r²SCAN predicts that LaAuGa2 [Cmcm, orthorhombic] has an imaginary part of the interband dielectric function at 0.5 eV of 37, an imaginary part of the interband dielectric function at 0.75 eV of 32, an imaginary part of the interband dielectric function at 1 eV of 25, an imaginary part of the interband dielectric function at 1.25 eV of 22, an imaginary part of the interband dielectric function at 1.5 eV of 18 and an imaginary part of the interband dielectric function at 2 eV of 18.
PBEsol gives ZnHgS2 [P3m1, trigonal] (remark: doubtful: the gap is so narrow that the bands may be inverted) a me* of 0.06 m_0.
r²SCAN gives La2NiRh3Sn4 [P-4m2, tetragonal] a calculated VBM–CBM gap of 0.00 eV.
r2SCAN+U+rVV10 predicts that Tl2NiMn2O6 [R-3, rhombohedral] has a net spin moment of 0.36 Bohr magnetons per atom.
r2SCAN with spin–orbit coupling gives Ag2HfF7 [C2/c] a m_orb(Ag) for M ∥ [1 0 −0.19] of 0.023 μB and an orbital moment μL of Ag for b-axis magnetisation of 0.084 μB.
In the lab, FeRh6B3 (alloy, P63mc) shows a saturation moment per atom of 0.36 μB (magnetisation measurement). r²SCAN gives FeRh6B3 [Cmc21] a net spin moment of 0.49 Bohr magnetons per atom.
r2SCAN+U+rVV10 and HSE06 predicts that Tl3CoCl5 [I4/mcm, tetragonal] (remark: has imaginary modes) has an ion-clamped dielectric constant of 4.00, an optical refractive index of 2.00, a double refraction of 0.047, a below-gap reflectance of 0.111, an electronic dipole polarizability of 29.3 Å³ per formula unit and a highest infrared-active longitudinal optical mode frequency of 335 cm⁻¹.
r2SCAN+rVV10 predicts that C14H15BrINO2 [P-1, triclinic] has a NN H–N separation of 1.03 Å, a NN C–H separation of 1.08 Å, a NN C–O separation of 1.24 Å, a NN C–N separation of 1.36 Å, a shortest C–C distance of 1.37 Å and a NN C–Br separation of 1.90 Å.
r2SCAN+rVV10 predicts that non-crystalline Te39Se38Ge12Sn11 (remark: a learned potential made the glass; this method failed its lab check; its conductivities tend to be low) has a kAF (T = 100 K) of 0.127 W/mK, a kAF (T = 150 K) of 0.132 W/mK, a kAF (T = 200 K) of 0.134 W/mK, a kAF (T = 250 K) of 0.135 W/mK, a kAF (T = 400 K) of 0.136 W/mK and a kAF (T = 500 K) of 0.136 W/mK.
rSCAN predicts that YScN2 [Pmmn] (remark: doubtful) has a me* of 0.22 m_0.
r²SCAN predicts that FrK2PtO2 [Pnnm] has an effective density of states at the valence band edge at 300 K of 1.1e+21 cm⁻³, a valence-band separation Ev1 − Ev2 within the VBM spin channel of 0.00 eV and an energy distance to the opposite-spin VBM of 0.26 eV.
r²SCAN gives ScRu2Si2 [I4/mmm, tetragonal] an elastic modulus c11 of 286 GPa, an elastic modulus c12 of 140 GPa, an elastic modulus c13 of 118 GPa, an elastic modulus c33 of 258 GPa, an elastic modulus c44 of 52.5 GPa and an elastic modulus c66 of 121 GPa.
r²SCAN predicts that ThRhSiH [P4/nmm, tetragonal] has a ρλ figure of merit along the worst transport axis of 27.4 ×10⁻¹⁶ Ω m².
rVV10 predicts that C2H4N4 [P2_1/c, monoclinic] (at 0.5 GPa) has a me* of 0.96 m_0.
r2SCAN+rVV10 gives Ga4BiAs3 [P-43m] a mean onsite force constant of the gallium atoms of 139 N/m, a mean onsite force constant of the bismuth atoms of 178 N/m and a mean onsite force constant of the arsenic atoms of 160 N/m.
r²SCAN predicts that La4CuZn3 [P4/mmm, tetragonal] has a density of states at the Fermi level of 0.96 per eV per atom.
r2SCAN+rVV10 predicts that CmOBr [P4/nmm, tetragonal] has an electron DOS mass mde of 2.3 m_0, a NC (300 K) of 8.7e+19 cm⁻³, a spacing of the two lowest conduction bands in the spin channel of the CBM of 0.27 eV, a mh* of 3.6 m_0, a hole density-of-states effective mass of 5.5 m_0 and an effective density of states at the valence band edge at 300 K of 3.3e+20 cm⁻³.
r2SCAN+rVV10 gives Cs3SbO4 [Pnma] an elastic modulus c44 of 13.7 GPa, an elastic modulus c55 of 10.8 GPa and an elastic modulus c66 of 14.7 GPa.
optPBE-vdW predicts that the (010) surface plane of LiLa2SbO6 [P2_1/c, monoclinic] (11.5 Å film) (remark: doubtful: it includes the strain energy of another functional's geometry) has a surface energy of 1.28 J m⁻².
LDA gives GaInPSb [I212121] a lowest optical phonon frequency at Γ (imaginary shown as negative) of 56.48 cm⁻¹.
r²SCAN predicts that SrRuGa [P4/nmm, tetragonal] has an imaginary part of the interband dielectric function at 3 eV of 11 and an imaginary part of the interband dielectric function at 5 eV of 4.7.
r²SCAN gives Zr4IrCu [I422, tetragonal] an imaginary part of the interband dielectric function at 0.5 eV of 139, an imaginary part of the interband dielectric function at 0.75 eV of 81, an imaginary part of the interband dielectric function at 1 eV of 52, an imaginary part of the interband dielectric function at 1.25 eV of 38, an imaginary part of the interband dielectric function at 1.5 eV of 30 and an imaginary part of the interband dielectric function at 2 eV of 20.
r²SCAN predicts that Zn8Se7S [F-43m, cubic] has a gravimetric heat capacity (T = 300 K) of 0.342 J/(g K).
r²SCAN predicts that La2Ni3 [Cmce, orthorhombic] has an imaginary part of the interband dielectric function at 0.5 eV of 76, an imaginary part of the interband dielectric function at 0.75 eV of 54, an imaginary part of the interband dielectric function at 1 eV of 35, an imaginary part of the interband dielectric function at 1.25 eV of 37, an imaginary part of the interband dielectric function at 1.5 eV of 31 and an imaginary part of the interband dielectric function at 2 eV of 25.
r2SCAN+rVV10 gives Cs2Li4SrGe16Si8P24 [P4/m] a volume of 22.7 A^3/atom.
When MgP4 (P21/c) is measured, the volume is 19.46 Å³/atom (diffraction). r²SCAN predicts that MgP4 [P21/c] has a volume of 19.7 A^3/atom.
r²SCAN gives Y2CuB4O10 [P2_1/c, monoclinic] a shear modulus G of 115 GPa, a Young's modulus E of 291 GPa, a Poisson ratio (ν) of 0.26, a crystal density of 4.78 g/cm3, a hydrostatic bulk modulus of 199 GPa and an elastic anisotropy (universal index) of 0.09.
the study of a defect (r2SCAN+rVV10, against HSE06's band edges) gives V on Al's site in In7AlAs8 [F-43m] a defect formation energy E_f (EF at midgap, most favorable chemical potentials) of 1.13 eV and a mid-gap defect formation energy minimised over sites and allowed chemical potentials of 1.13 eV.
Meep, on r2SCAN+rVV10 predicts that B20 cobalt monosilicide [P2_13, cubic] has an ER of the wire-grid polarizer (WGP) at 248 nm of 44.8 dB and a WGP transmittance at 248 nm of 35 %.
r2SCAN+rVV10 shifted to the HSE06 gap predicts that Rb2ZnCl4 [Pnma] has a refractive index for 589 nm light polarised parallel to the a-axis of 1.66, a refractive index n along [010] at λ = 589 nm of 1.65 and an index of refraction along c at a wavelength of 589 nm of 1.65.
r²SCAN predicts that MnNi9Ge2 [P4/mmm, tetragonal] has an average Bader charge of Mn of 0.69 e, an average Bader charge of Ni of -0.12 e and an average Bader charge of Ge of 0.20 e.
r2SCAN+rVV10 gives non-crystalline Se61Sb30Ge9 (remark: a learned potential made the glass) a high-frequency dielectric constant ε∞ of 9.55 and a static dielectric constant (electronic + ionic) of 23.2.